DFT results

NaLiS2 (P-6m2) was studied in HSE06, where its calculated band gap equals 1.67 eV.
non-crystalline Co-Nb-B (15 at.% Nb and 7 at.% B, balance Co) was studied in r2SCAN (remark: a learned potential made the glass), where its ρ equals 8.73 g/cc.
Within r2SCAN+U, Bi2NiGaO6 (R3) (at 600 K) is found to have a lattice thermal conductivity κL in the a direction of 2.4 W/m-K, a lattice thermal conductivity along the b axis of 2.4 W/m-K and a c-axis lattice thermal conductivity of 2.3 W/m-K.
Zr3Ru2 (P4/mmm) was studied in r2SCAN, where its 4d-projected electron count per Zr site in the occupied bands equals 3.0, its centroid of the occupied Zr 4d PDOS (EF = 0) equals -2.27 eV, its 4d-projected electron count per Ru site in the occupied bands equals 7.4 and its centroid of the occupied Ru 4d PDOS (EF = 0) equals -2.71 eV.
Measurements on GeCu2O4 (I41/amd) find an ordered moment of 0.89 μB (for Cu, 2 K, neutron powder diffraction). GeCu2O4 (C2/c) was studied in PBEsol+SOC, where its maximum site-projected spin moment equals 0.545 μ_B and its magnitude of the largest atomic orbital magnetic moment equals 0.033 μ_B.
Within perturbation theory (r2SCAN), trigonal TlPt₂Se₃ (#164) (temperature: 900, bands: hse06, carriers: holes, doping: 19) is found to have an ε∞ (AMSET input) of 19.5.
Within HSE06, Li2TiSiO5 (P4/nmm) is found to have an optical permittivity ε_opt of 3.20, a refractive index of 1.79, an optical anisotropy Δn of 0.032, a normal-incidence reflectance below the band gap of 0.080 and an electronic polarizability volume of 9.16 Å³ per formula unit.
tetragonal BaZn₂Si₂ (#139) was studied in PBEsol, where its calculated band gap equals 0.00 eV.
MoCu2Ag (P4/mmm) was studied in LDA (remark: doubtful: it includes the strain energy of another functional's geometry), where its ΔHf equals 0.18 eV atom⁻¹.
orthorhombic Na₂MnTiF₈ (#65) was studied in r2SCAN+U, where its μ_0M_s equals 0.36 T.
Within r2SCAN+rVV10 shifted to the HSE06 gap, KInO (C2/m) is found to have a long-wavelength index of refraction of 2.37, an optical permittivity ε_opt of 5.61, an optical constant n at 589 nm of 2.99, a long-wavelength refractive-index anisotropy of 0.324, a Δn(589 nm) of 0.885 and a direct-transition absorption onset at α = 1 × 10⁴ cm⁻¹ of 1.98 eV.
the NiAl(110)/N-ended TaN(0001) (tungsten carbide type) interface was studied in r2SCAN+rVV10, where its work of separation equals 3.74 J m⁻², its Wad (capped at 2γ_metal) equals 3.74 J m⁻², its contact angle equals 29.5 degrees and its film–substrate separation equals 1.49 Å.
Within r2SCAN, trigonal ordered Ba₀.₇₅Sr₀.₂₅Mg₂ (#156) is found to have a Re(ε) at 633 nm of -10 and an imaginary dielectric function ε2(633 nm) of 8.4.
Within r2SCAN, tetragonal Ti₅RhIr₄ (#123) is found to have an imaginary part of the interband dielectric function at 0.5 eV of 14, an imaginary part of the interband dielectric function at 0.75 eV of 10, an imaginary part of the interband dielectric function at 1 eV of 15, an imaginary part of the interband dielectric function at 1.25 eV of 18, an imaginary part of the interband dielectric function at 1.5 eV of 22 and an imaginary part of the interband dielectric function at 2 eV of 26.
In the lab, TiSi2 (Fddd) shows a bulk modulus of 148.9 GPa (single crystal, Hill average of Nakamura's measured elastic constants). C49 TiSi₂ was studied in r2SCAN, where its incompressibility equals 135 GPa.
cubic VAl₁₀ (#227) was studied in r2SCAN, where its incompressibility equals 96 GPa.